Formula & Space group & Functional & Remark & Result & observed \\
\hline
Ti2AlC & R-3m & r²SCAN & - & phonon cutoff frequency 679 1/cm; first moment of the normalized phonon density of states 346 1/cm; Debye temperature from the mean phonon frequency 664 K; largest phonon band gap 169 1/cm; vibrational energy at 0 K 64.4 meV/atom; constant-volume specific heat capacity at 298 K 0.579 kJ/(kg K) & Ti2AlC (P63/mmc): Debye temperature 741 K (polycrystal, from elastic constants, resonant ultrasound spectroscopy) \\
Ag2NiF5 & Pbam & r²SCAN+U & has imaginary modes; may be too low, without LO-TO splitting & phonon cutoff frequency 425 1/cm & - \\
zinc telluride & P4_2/mnm & r²SCAN+rVV10 & has imaginary modes & phonon cutoff frequency 221 1/cm; maximum longitudinal phonon frequency at the Gamma point 221 1/cm & ZnTe (ZnS structure, F-43m): zone-centre LO phonon 206 cm⁻¹ (infrared reflectivity oscillator fit) \\
germanium monosulfide & P6_3mc & r²SCAN+rVV10 & - & phonon cutoff frequency 380 1/cm; maximum longitudinal phonon frequency at the Gamma point 380 1/cm; first moment of the normalized phonon density of states 186 1/cm; Debye temperature from the mean phonon frequency 357 K; largest phonon band gap 98 1/cm; vibrational energy at 0 K 34.6 meV/atom & - \\
MgAs4 & P4_12_12 & r²SCAN & - & phonon cutoff frequency 300 1/cm; maximum longitudinal phonon frequency at the Gamma point 300 1/cm; first moment of the normalized phonon density of states 175 1/cm; Debye temperature from the mean phonon frequency 336 K; largest phonon band gap 42 1/cm; vibrational energy at 0 K 32.6 meV/atom & - \\
Zr2NiRuBi2 & I-42d & r²SCAN & - & phonon cutoff frequency 240 1/cm; maximum longitudinal phonon frequency at the Gamma point 240 1/cm; first moment of the normalized phonon density of states 151 1/cm; Debye temperature from the mean phonon frequency 290 K; largest phonon band gap 18 1/cm; vibrational energy at 0 K 28.1 meV/atom & - \\
Ag2PdCr2S6 & C2/m & r²SCAN & - & phonon cutoff frequency 393 1/cm; maximum longitudinal phonon frequency at the Gamma point 393 1/cm; first moment of the normalized phonon density of states 224 1/cm; Debye temperature from the mean phonon frequency 431 K; largest phonon band gap 0 1/cm; vibrational energy at 0 K 41.7 meV/atom & - \\
vacancy-ordered double perovskite cesium hexachlorotungstate(IV) & - & r²SCAN+U+rVV10 & - & phonon cutoff frequency 335 1/cm; first moment of the normalized phonon density of states 142 1/cm; Debye temperature from the mean phonon frequency 272 K; largest phonon band gap 47 1/cm; vibrational energy at 0 K 26.4 meV/atom; constant-volume specific heat capacity at 298 K 0.322 kJ/(kg K) & - \\
NaDyS2 & R-3m & r²SCAN & - & phonon cutoff frequency 312 1/cm; maximum longitudinal phonon frequency at the Gamma point 312 1/cm; first moment of the normalized phonon density of states 179 1/cm; Debye temperature from the mean phonon frequency 343 K; largest phonon band gap 0 1/cm; vibrational energy at 0 K 33.3 meV/atom & - \\
CaMg6VO8 & P4/mmm & r²SCAN+U & - & phonon cutoff frequency 714 1/cm; maximum longitudinal phonon frequency at the Gamma point 705 1/cm; first moment of the normalized phonon density of states 367 1/cm; Debye temperature from the mean phonon frequency 705 K; largest phonon band gap 0 1/cm; vibrational energy at 0 K 68.3 meV/atom & - \\
SrCu & P6_3/mmc & r²SCAN+rVV10 & - & phonon cutoff frequency 186 1/cm; first moment of the normalized phonon density of states 110 1/cm; Debye temperature from the mean phonon frequency 210 K; largest phonon band gap 0 1/cm; vibrational energy at 0 K 20.4 meV/atom; constant-volume specific heat capacity at 298 K 0.322 kJ/(kg K) & - \\
C9H14AgN5S3 & P6_3/m & r²SCAN+rVV10 & - & phonon cutoff frequency 3290 1/cm; first moment of the normalized phonon density of states 1118 1/cm; Debye temperature from the mean phonon frequency 2144 K; largest phonon band gap 984 1/cm; vibrational energy at 0 K 207.9 meV/atom; constant-volume specific heat capacity at 298 K 0.815 kJ/(kg K) & - \\
KSnAs & P6_3mc & r²SCAN+rVV10 & - & phonon cutoff frequency 223 1/cm; first moment of the normalized phonon density of states 123 1/cm; Debye temperature from the mean phonon frequency 237 K; largest phonon band gap 20 1/cm; vibrational energy at 0 K 22.9 meV/atom; constant-volume specific heat capacity at 298 K 0.310 kJ/(kg K) & - \\
Ta2FePtSn2 & I-42d & r²SCAN & - & phonon cutoff frequency 318 1/cm; maximum longitudinal phonon frequency at the Gamma point 318 1/cm; first moment of the normalized phonon density of states 167 1/cm; Debye temperature from the mean phonon frequency 320 K; largest phonon band gap 34 1/cm; vibrational energy at 0 K 31.0 meV/atom & - \\
LaY2In3Te6 & C2/m & r²SCAN+rVV10 & may be too low, without LO-TO splitting & phonon cutoff frequency 181 1/cm & - \\
rock-salt titanium nitride & - & r²SCAN & - & phonon cutoff frequency 601 1/cm; first moment of the normalized phonon density of states 393 1/cm; Debye temperature from the mean phonon frequency 755 K; largest phonon band gap 209 1/cm; vibrational energy at 0 K 73.2 meV/atom; constant-volume specific heat capacity at 298 K 0.592 kJ/(kg K) & Debye temperature 636 K (B1, calorimetric, computed per mole of metal atoms only, low-temperature specific heat) \\